Simulation summary

| formula | symmetry | method | remark | result | expt. |
|---|---|---|---|---|---|
| intermetallic ScCo4In | F-43m, #216 | revTPSS | - | largest local moment 1.27 μB; J_s 0.67 T; unsigned degree of spin polarisation at E_F 58 %; min(E_non-FM) − E_FM 28 meV per magnetic atom | - |
| CoPt3 | P-6m2 | r2SCAN | - | largest local moment 2.30 μB; J_s 0.65 T; unsigned degree of spin polarisation at E_F 52 %; min(E_non-FM) − E_FM 17 meV per magnetic atom | CoPt3 (Pm-3m): ordered moment 1.64 μB (for Co, polarized neutron diffraction), saturation magnetisation 0.377 T |
| copper nickel oxide (Cu3NiO4) | P-1, #2 | r2SCAN+U | - | largest local moment 1.62 μB; J_s 0.15 T; min(E_non-FM) − E_FM -35 meV per magnetic atom | - |
| barium lanthanum copper fluoride (BaLaCuF7) | P1, #1 | r2SCAN | the magnetic order is undecided | largest local moment 0.78 μB; J_s 0.00 T; min(E_non-FM) − E_FM -0.3 meV per magnetic atom | - |